Computed values

hexagonal Zr3IrCu2Zn3 in P-62m / PBEsol / lowest optical phonon frequency at Γ (imaginary shown as negative) 73.20 cm-1
monoclinic BaZnAlF7 in P21/c / r²SCAN / Zn quadrupolar coupling constant CQ (absolute value) 6.46 MHz / highest-frequency Zn NQR line 1.83 MHz / electric field gradient (EFG) Vzz at aluminum nuclei 0.76 ×10²¹ V/m² / asymmetry parameter η of the Al EFG tensor 0.33 / Al quadrupolar coupling constant CQ (absolute value) 2.71 MHz / highest-frequency Al NQR line 0.796 MHz
Fe2AlO4 spinel / r²SCAN / dNN(Al–O) 1.79 angstrom / dNN(Fe–O) 2.07 angstrom
tetragonal Y2ZnGa in P4/mmm / r²SCAN / plasma frequency 4.19 eV / RMS Fermi velocity 4.80 ×10⁵ m/s / product of electrical resistivity ρ and carrier mean free path λ 15.1 ×10⁻¹⁶ Ω m² / minimum plasma frequency 4.16 eV / largest principal value of ωp 4.23 eV / resistivity–mean free path product along the best axis 15.1 ×10⁻¹⁶ Ω m²
hexagonal MoS2 (moly disulfide) in P-6m2, +3% biaxial strain parallel to (0001) / PET-OMat-S+D3(BJ) (machine-learned potential) / volume 18.8 Å3/atom; vs measured: unstrained MoS2 (R3m): volume 17.73 Å³/atom (diffraction)
orthorhombic La3Si5 in Cmcm / r²SCAN / Si–Si nearest-neighbor distance 2.48 angstrom / dNN(La–Si) 3.05 angstrom
orthorhombic Mg2AuZn in Cmcm / r²SCAN / volume 17.9 Å3/atom
α′-digallium trisulfide in Cc / GW (G0W0@r2SCAN) / calculated energy gap 3.37 eV; vs measured: band gap 3.2 eV